DFT results

DFT (r2SCAN) predicts that the (01-18) surface plane of Pb2O3 (lead oxide) (R-3, no. 148) (outermost layer Pb, subsurface a half-occupied layer of O, a half-occupied layer of O, Pb, a half-occupied layer of O, Pb, a half-occupied layer of O, Pb, 2 O and Pb) has an out-of-plane displacement of outer lead atoms (positive away from the slab centre) of -2.58 Å.
DFT (r2SCAN) predicts that Heusler ScNi2Sn (Fm-3m) (remark: without LO-TO splitting) has a highest Γ-point phonon frequency of 248 cm-1.
r2SCAN + spin-orbit coupling gives K2Cu2MnTe4 (potassium copper manganese telluride) (C2/m, no. 12) a Cu orbital magnetic moment (spin quantization axis along [0.86 0 1]) of 0.002 μ_B, a Mn orbital magnetic moment (spin quantization axis along [0.86 0 1]) of 0.049 μ_B and a μ_orb of Cu (spins ∥ b) of -0.011 μ_B.
DFT (r2SCAN) predicts that BaSrZr2O6 (barium strontium zirconium oxide) (Cmmm, no. 65) has a hole effective mass along c of 1.4 m₀, a hole eff. mass (b direction) of 1.9 m₀ and a hole effective mass along [100] of 4.4 m₀.
As measured, unstrained AuSn (B8_1, P63/mmc) has a band gap of 0 eV (a metal, no gap). TASK predicts that yuanjiangite (AuSn) (biaxially strained by -2.4% in the (0001) plane) has a computed E_gap of 0.0 eV.
DFT (PBEsol) gives La3SeO3 (R-3, no. 148) (lattice parameters set to La3SO3 values) (remark: doubtful: the gap is so narrow that the bands may be crossed or inverted) a computed E_gap of 0.1 eV.
Experimentally, undoped AlSb (sphalerite, F-43m) has a band gap of 1.6 eV (298 K). hybrid DFT (HSE06) predicts that a Ta substitutional on Al in AlSb (aluminum antimonide) (F-43m, no. 216) (site fraction 1/27) has a computed widest DOS gap near the Fermi level EF of 1.094 eV, a computed E_gap (HOMO-LUMO) of 1.094 eV, a M_tot per cell of 2 μ_B and a maximum local spin moment of 1.326 μ_B.
As measured, Tl2Hg3Se4 (C2/c) has an optical gap of 1.57 eV (at an unstated temperature). HSE06 with spin-orbit coupling predicts that Tl2Hg3Se4 (thallium mercury selenide) (C2/c, no. 15) (geometry optimized at the r²SCAN+rVV10 level) has a computed smallest direct band-gap energy Eg,dir of 1.86 eV.
DFT (LDA) gives GeHBr3 (P6_3, no. 173) an electron band mass of 0.78 m₀.
DFT (r2SCAN) gives zircon-type LuVO4 a percent change in lattice parameter a per 1% change in volume of 0.38 and an axial strain εc (%) at a volume strain of 1% of 0.23.
phonons at Γ and the response to a field (r2SCAN) gives CaIn2O4 (calcium indium oxide) (Fd-3m, no. 227) an εs (AMSET input) of 9.3 and an effective polar optical phonon energy ħω_po of 68 meV.
hybrid DFT (HSE06) gives the complex formed by an In substitutional on Cd and a Cd vacancy in sphalerite-type CdTe a pair binding energy (Fermi level at the valence band maximum, energy cost of separating the pair) of 0.21 eV, a pair binding energy (Fermi level in the middle of the gap, energy cost of separating the pair) of 0.65 eV, a pair binding energy (Fermi level at the conduction band minimum, energy cost of separating the pair) of 0.65 eV and a pair binding energy (neutral defects, energy cost of separating the pair) of 1.29 eV.
DFT (r2SCAN) gives the Ru-Be compound Ru2Be3 (P4/mbm, no. 127) a 450 nm reflectance of 47 %, a 550 nm reflectance of 50 %, a 633 nm reflectance of 55 % and a 650 nm reflectance of 55 %.
DFT (r2SCAN) predicts that SrMgPd (Pnma) has an imaginary part of the interband dielectric function at 3 eV of 6.9 and an imaginary part of the interband dielectric function at 5 eV of 2.5.
DFT (r2SCAN) gives Ag2MnSbS4 (Pmn2_1, no. 31) an antimony electric field gradient (Vzz) of -4.75 ×10²¹ V/m², a (Vxx − Vyy)/Vzz at the Sb site of 0.05, an abs(CQ) for Sb of 62.3 MHz and a max. NQR freq. (Sb) of 18.7 MHz.
r2SCAN+rVV10 predicts that Bi4GeTe7 (P-3m1) has an average volume per atom of 34 A^3/atom.